Computed values

Within r2SCAN+rVV10 shifted to the HSE06 gap, Sr3CaSe4 [Cmmm] is found to have a refractive index at long wavelengths of 2.19, an electronic permittivity of 4.81, a refractive index at 589 nm of 2.30, a birefringence at long wavelengths of 0.001, a birefringence at 589 nm of 0.001 and a Abbe number of 15.
Pd4CuGaAs [P4/mmm, tetragonal] was studied in hybrid DFT (HSE06), where its lowest optical phonon at the zone centre (negative if imaginary) equals 86.91 cm⁻¹.
VPd2 [Immm, orthorhombic] was studied in DFT (r2SCAN), where its permittivity at 633 nm (ε1) equals 4.5 and its permittivity at 633 nm (ε2) equals 33.
Mn3FeN3 [P63/mmc, hexagonal] was studied in DFT (r2SCAN), where its plasma frequency equals 1.55 eV, its rms Fermi velocity equals 1.83 ×10⁵ m/s, its resistivity times mean free path equals 40.5 ×10⁻¹⁶ Ω m², its lowest plasma frequency equals 1.46 eV, its highest plasma frequency equals 1.71 eV and its resistivity times mean free path along best axis equals 39.9 ×10⁻¹⁶ Ω m².
Within r2SCAN shifted to the HSE06 gap, KSnO(AsO4) [Pna21] is found to have a refractive index at long wavelengths of 1.68, an electronic permittivity of 2.84, a refractive index at 589 nm of 1.71, a birefringence at long wavelengths of 0.001, a birefringence at 589 nm of 0.003 and a Abbe number of 45.
LiNdP4O12 [C2/c, monoclinic] (at 600 K) was studied in DFT (r2SCAN), where its median free path (heat carriers) equals 14 nm, its median speed (heat carriers) equals 3.0 km/s and its median lifetime (heat carriers) equals 3.9 ps.
Within hybrid DFT (HSE06), Cs2CaZn2S4 [C2/m] is found to have a calculated band gap of 3.71 eV.
Within DFT (r2SCAN), HfNiPdZn [F-43m, cubic] is found to have an elastic constant (C11) of 191 GPa, an elastic constant (C12) of 154 GPa and an elastic constant (C44) of 58.6 GPa.
Within r2SCAN+rVV10, melt-quenched amorphous Y2O3-ZrO2-HfO2 (molar ratio 27.4:54.8:17.8) (remark: a learned potential made the glass; this method failed its lab check; its conductivities tend to be low) is found to have a Allen-Feldman thermal conductivity (600 K) of 1.09 W/(m K).
The (011) surface of KZnScTe3 [Cmcm] was studied in DFT (r2SCAN), where its surface energy equals 0.30 J/m².
La(CN2)Cl [P21/m, monoclinic] was studied in hybrid DFT (HSE06), where its volume equals 16.0 Å³ per atom. Experimentally, it has a volume of 15.92 Å³/atom (diffraction).
Within r2SCAN+U, MnMoO3(SeO3)·H2O [P-1, triclinic] is found to have an elastic constant (C24) of -5.5 GPa, an elastic constant (C25) of -5.8 GPa, an elastic constant (C26) of -9.8 GPa, an elastic constant (C34) of -7.8 GPa, an elastic constant (C35) of -12.9 GPa and an elastic constant (C36) of -16.3 GPa.
The (100) surface of LaNiSb [F-43m, cubic] (outermost layer Ni, subsurface LaSb, from the bulk band edges) was studied in hybrid DFT (HSE06), where its surface electron affinity equals 3.27 eV.
Within hybrid DFT (HSE06), a pair made of Ga-site Ca and O-site C (Ca_Ga–C_O) in β-Ga2O3 is found to have a binding energy (positive if they attract) (C_O(+1) + Ca_Ga(-1) → C_O–Ca_Ga(0)) of 0.77 eV and a binding energy (positive if they attract) (C_O(-1) + Ca_Ga(-1) → C_O–Ca_Ga(-2)) of -1.01 eV.
Within DFT-PBEsol, V [Im-3m, cubic] (started as R-3m) is found to have a density of states within about 0.2 eV of the Fermi level of 1.745 states/eV per atom, a mean Fermi velocity of 4.064 10⁵ m/s, a shear modulus (Hill average) of 35.12 GPa, a Young's modulus (Hill average) of 99.48 GPa, an elastic constant C11 of 294.9 GPa and an elastic constant C12 of 149.3 GPa. When it is measured, the shear modulus is 46.4 GPa, the Young's modulus is 131 GPa (bcc, average), the C11 is 229 GPa (single crystal, 300 K) and the C12 is 120.17 GPa (single crystal, 300 K, adiabatic).
Sr2PtO3 [Immm, orthorhombic] was studied in r2SCAN + spin-orbit coupling (remark: The undoped crystal's own electrons and holes change the coefficient by 10 μV/K or more up to 10¹⁹ per cm³ at 600 K and up to 10²⁰ at 900 K, and the second set's often at heavier doping and lower temperature too. Those values, of which some even have their sign reversed, hang on the gap, and on giving electrons and holes the same relaxation time. r2SCAN usually makes a gap too narrow. HSE06 gives these bands a gap of 1.98 eV), where its undoped conductivity over relaxation time (a, 600 K) equals 0.0051 ×10¹⁸ per Ω m s, its undoped conductivity over relaxation time (a, 900 K) equals 0.058 ×10¹⁸ per Ω m s, its undoped conductivity over relaxation time (b, 600 K) equals 0.28 ×10¹⁸ per Ω m s, its undoped conductivity over relaxation time (b, 900 K) equals 3.3 ×10¹⁸ per Ω m s, its undoped conductivity over relaxation time (c, 600 K) equals 0.00019 ×10¹⁸ per Ω m s and its undoped conductivity over relaxation time (c, 900 K) equals 0.0016 ×10¹⁸ per Ω m s.